Simulation summary

PBEsol+DMFT gives Pb2HfNbO6 (P4/mmm) a Sommerfeld parameter γ of 14.98 mJ/(mol K²).

r²SCAN gives ZrFe4Si2 (Pnnm) a CV,m at 50 K of 23.1 J/(mol K), a CV,m at 100 K of 77.0 J/(mol K), a CV,m at 200 K of 134.4 J/(mol K), a CV,m at 298 K of 154.0 J/(mol K), a CV,m at 600 K of 169.4 J/(mol K) and a CV,m at 1000 K of 172.9 J/(mol K).

r²SCAN gives TiNb2Te4 (C2/m) an E above hull of 5 meV atom⁻¹, an atomisation energy per atom of 4.46 eV per atom, a N(EF) of 0.46 per eV per atom, an unenhanced Sommerfeld coefficient γ of 7.56 mJ/(mol K²), a calculated density of 7.16 g/cm^3 and a ΔEf with SOC of -0.647 eV per atom.

PBEsol+DMFT predicts that Cr2NiAg (P4/mmm) (on the lattice of Cr2NiCu) has a Sommerfeld parameter γ of 20.500 mJ/(mol K²).

PBEsol+DMFT predicts that Ni3AgN (Pm-3m) (+3% biaxial strain in the (001) plane) has a Sommerfeld parameter γ of 31.460 mJ/(mol K²).

r²SCAN gives ScIr4ZnGa2 (P4/mmm) an E above hull of 0.0 meV atom⁻¹, an atomisation energy per atom of 5.61 eV per atom, a N(EF) of 0.16 per eV per atom, an unenhanced Sommerfeld coefficient γ of 3.04 mJ/(mol K²), a calculated density of 14.8 g/cm^3 and a ΔEf with SOC of -0.624 eV per atom.

r²SCAN+rVV10 predicts that ordered Bi2Te1.5S1.5 (R3m) has a CV,m at 50 K of 62.5 J/(mol K), a CV,m at 100 K of 98.5 J/(mol K), a CV,m at 200 K of 117.0 J/(mol K), a CV,m at 298 K of 121.0 J/(mol K), a CV,m at 600 K of 124.0 J/(mol K) and a CV,m at 1000 K of 124.5 J/(mol K).

PBEsol+DMFT gives a (0001)-oriented film of Ni2Sn3 (about 12 Å thick, with Al for the outermost Sn) a Sommerfeld parameter γ of 3.445 mJ/(mol K²).

r²SCAN predicts that LaCuGe (P6_3/mmc) has an E above hull of 0.0 meV atom⁻¹, an atomisation energy per atom of 4.65 eV per atom, a N(EF) of 0.19 per eV per atom, an unenhanced Sommerfeld coefficient γ of 1.32 mJ/(mol K²) and a calculated density of 6.91 g/cm^3.

r²SCAN gives Sc12Co6Ru (Im-3) an E above hull of 128 meV atom⁻¹, an atomisation energy per atom of 4.51 eV per atom, a N(EF) of 0.82 per eV per atom, an unenhanced Sommerfeld coefficient γ of 36.7 mJ/(mol K²) and a calculated density of 4.72 g/cm^3.

PBEsol gives aluminium niobate (AlNbO4) (P2/c) a minimum optical phonon frequency ω_min at the Γ point (imaginary modes negative) of 153.8 1/cm, a one-third of the trace of the high-frequency dielectric tensor of 5.046, a mean linear thermal expansivity at 300 K of 4.343 10⁻⁶/K, an overall Grueneisen parameter (T = 300 K) of 0.903, an isobaric heat capacity Cp at T = 300 K of 106.32 J/(mol K) and an entropy S at T = 298.15 K of 86.22 J/(mol K). Measurements on AlNbO4 (C2/m) find a heat capacity of 98.88 J/(mol K) (polycrystal, 273 K, DSC).

r²SCAN+rVV10 predicts that Ag2BiTe3 (Cmcm) has an E above hull of 81 meV atom⁻¹, an atomisation energy per atom of 2.80 eV per atom, a N(EF) of 0.52 per eV per atom, an unenhanced Sommerfeld coefficient γ of 7.38 mJ/(mol K²), a calculated density of 8.11 g/cm^3 and a ΔEf with SOC of -0.050 eV per atom.